At the r²SCAN+rVV10 level, Ba3Sr3As2P4 [P-62m] shows a ΔEf of -1.20 eV atom⁻¹.
According to PBEsol, ScIn2AlN4 [R-3m] has a ΔEf of -0.69 eV atom⁻¹.
At the PBEsol level, B2 RhAl [Pm-3m] shows a ΔEf of -1.09 eV atom⁻¹. Experimentally, it has a formation enthalpy of -212.7 kJ/mol (powder, direct synthesis calorimetry).
According to r2SCAN, AgCu2AsO4 [I-42m] has a ΔEf of -0.74 eV atom⁻¹.
At the r2SCAN level, SrZn2F6 [C2/m] shows a ΔEf of -3.11 eV atom⁻¹.
At the r2SCAN level, Ca4Y2Mn3Al9 [C2/m] shows a ΔEf of -0.36 eV atom⁻¹.
At the r2SCAN level, Zr4Zn2In5 [P2/m] shows a ΔEf of -0.39 eV atom⁻¹.
According to r²SCAN+rVV10, C8H13NO5S [Cmc21] has a ΔEf of -0.40 eV atom⁻¹.
At the vdW-DF level, LaAg3O4 [Pm-3n] shows a ΔEf of -1.28 eV atom⁻¹.
According to r2SCAN, Mn2Co3Ga [Cmmm] has a ΔEf of -0.17 eV atom⁻¹.
At the r2SCAN level, Y2FeRhGa4 [Amm2] shows a ΔEf of -0.64 eV atom⁻¹.
According to r2SCAN, Hf2FeCoSb2 [P-4m2] has a ΔEf of -0.51 eV atom⁻¹.
At the r²SCAN+rVV10 level, C8N4S3 [P2_1/c] shows a ΔEf of 0.47 eV atom⁻¹.
According to WC, LaYPd2O5 [Pm] (remark: doubtful: it includes the strain energy of another functional's geometry) has a ΔEf of -2.23 eV atom⁻¹.
At the r2SCAN level, In3Ga2NSb4 [Imm2] shows a ΔEf of 0.00 eV atom⁻¹.
At the r2SCAN level, Sc2Ti4Ge3C3 [C2/c] shows a ΔEf of -0.86 eV atom⁻¹.